Cr4HfTa [F-43m, #216] | DFT-r2SCAN | volume per atom: 14.1 Å³/atom
GeO4Zr [P4/nbm, #125] | PET-OMAD-S (machine-learned potential) | volume per atom: 10.3 Å³/atom; vs lab value: GeO4Zr (I41/a): volume = 10.41 Å³/atom (diffraction)
Fe2Pd5Pt2 [C2/m, #12], spins alternating (110) planes | DFT-PBEsol | volume per atom: 14.1 Å³/atom
As2SiTe4 [R-3m, #166] | r2SCAN+rVV10 | volume per atom: 26.8 Å³/atom
YIn4N5 [R-3m] | DFT-r2SCAN | volume per atom: 13.0 Å³/atom
Na4SrSi3O9 [R32] | DFT-r2SCAN | volume per atom: 12.9 Å³/atom
AsB5N4 [P21/c, #14] | r2SCAN+rVV10 | volume per atom: 11.3 Å³/atom
O7Pu2Rb2Sr [I4/mmm, #139] | DFT-r2SCAN | volume per atom: 17.4 Å³/atom
SrCu2AgSb2 [P-3m1] | DFT-r2SCAN | volume per atom: 22.1 Å³/atom
In2IrO5 [C2/c] | DFT-r2SCAN | volume per atom: 11.9 Å³/atom
Pb2HgSnTe4 [P4mm] | PET-OMat-S (machine-learned potential) | volume per atom: 33.4 Å³/atom
L12 TiPt3 [Pm-3m], at 8 GPa | PET-OMat-S (machine-learned potential) | volume per atom: 14.9 Å³/atom; vs lab value: TiPt3 (Pm-3m) at ambient pressure: volume = 14.80 Å³/atom (diffraction)
HfO2 [Pca21, #29] | TPSS | volume per atom: 11.1 Å³/atom; vs lab value: HfO2 (P21/c): volume = 11.53 Å³/atom (diffraction)
Ba2GaInO5 [Imma, #74] | DFT-r2SCAN | volume per atom: 15.7 Å³/atom
As15Cd8Mo [P1, #1] | r2SCAN+rVV10 | volume per atom: 24.6 Å³/atom
Cu2GeHgTe4 [Ama2, #40] | PET-MAD-S 1.6 (machine-learned potential) | volume per atom: 29.0 Å³/atom
BiCu2Sn [P3m1, #156] | SevenNet-l3i5 (machine-learned potential) | volume per atom: 20.7 Å³/atom
C2H10Ga2Ge4N2O12 [P-1, #2] | r2SCAN+rVV10 | volume per atom: 10.1 Å³/atom
ZnZr5 [P-62m, #189] | DFT-HSE06 | volume per atom: 22.0 Å³/atom
As2Ga6InP5 [R3m, #160] | MACE-MPA-0 (machine-learned potential) | volume per atom: 22.4 Å³/atom
Ir3Re [P63/mmc, #194] | DFT-r2SCAN | volume per atom: 14.2 Å³/atom
Mn2Ni3Ge [R-3m] | DFT-r2SCAN | volume per atom: 12.5 Å³/atom
MgOY2Zr [P4/mmm, #123] | DFT-r2SCAN | volume per atom: 21.0 Å³/atom
BiCuOTe [P4/nmm, #129] | DFT-PBEsol | volume per atom: 19.0 Å³/atom
Cr7S6SbSe2Zn2 [P-31m, #162] | DFT-r2SCAN | volume per atom: 17.6 Å³/atom
KAuC2 [P42/mmc] | DFT (LDA) | volume per atom: 22.2 Å³/atom
Al2In4N3P3 [P3m1, #156] | DFT-PBEsol | volume per atom: 18.4 Å³/atom
Ni2RuV [P4/mmm, #123] | MACE-MPA-0 (machine-learned potential) | volume per atom: 12.1 Å³/atom
Ir5Mn [Cmmm, #65] | DFT-r2SCAN | volume per atom: 14.0 Å³/atom
Al4As4GaSb [I-4m2, #119] | DFT-r2SCAN | volume per atom: 24.1 Å³/atom
MgCdHgZnTe4 [Pm] | r2SCAN-L | volume per atom: 33.3 Å³/atom
Fr6Br3Cl2 [C2/m] | r2SCAN+rVV10 | volume per atom: 52.1 Å³/atom